Measured properties

| compound | cell volume [Å³], lab-measured |
|---|---|
| HgBa2Ca3Cu4O10 (P4/mmm, 20 atoms per cell) | 282.3 |
| KCuCl3 (P21/c, Z = 4, diffraction) | 481.2 |
| SbO2 (Pna21, 24 atoms per cell, diffraction) | 307.8 |
| GdAlO3 ((1,0)-type, P63/mmc, 10 atoms per cell) | 126.6 |
| HgH8C6Br2N2 (P-1, Z = 2, 100 K, diffraction) | 486 |
| Na4P2O7 (P212121, Z = 4, diffraction) | 680.6 |
| ScAlO3 (Pnma, Z = 4, 283 K, diffraction) | 186.1 |
| VO2 (tetragonal VO2(R), P42/mnm, 6 atoms per cell, above the 68 C transition) | 59.23 |
| Sm2Pd2Pb (P4/mbm, Z = 2, diffraction) | 229.1 |
| Gd3Ru2In4 (P-6, 9 atoms per cell, Guinier powder XRD) | 207.1 |
| Al5C3N (P63mc, 18 atoms per cell, diffraction) | 200.8 |
| YbIn5Rh (P4/mmm, 7 atoms per cell, diffraction) | 157.1 |
| SrGd2Al2O7 (Sr3Ti2O7 type, I4/mmm, 24 atoms per cell, powder) | 272.1 |
| Re (hexagonal, P63/mmc, 2 atoms per cell) | 29.41 |
| HoMnO3 (P63cm, 30 atoms per cell, polycrystal, X-ray diffraction) | 372.7 |
| IrO2 (rutile, P42/mnm, Z = 2) | 63.85 |
| Ca5P3O12F (P63/m, 42 atoms per cell, diffraction) | 523.6 |
| MgPd2Sb (full Heusler (MnCu2Al type), Fm-3m, 16 atoms per cell, 300 K, powder XRD) | 268.6 |
| TmInAg2 (Fm-3m, 16 atoms per cell, diffraction) | 323.8 |
| LiGa (NaTl type, Fd-3m, Z = 8, 300 K) | 232.6 |
| CsLiP2O6 (Fdd2, 320 atoms per cell, diffraction) | 4891 |
| NaCdAs (Pnma, 12 atoms per cell, diffraction) | 272.5 |
| BaNd2CoO5 (Immm, Z = 2) | 267.6 |
| NaSbBe4O7 (swedenborgite, P63mc, Z = 2) | 231.1 |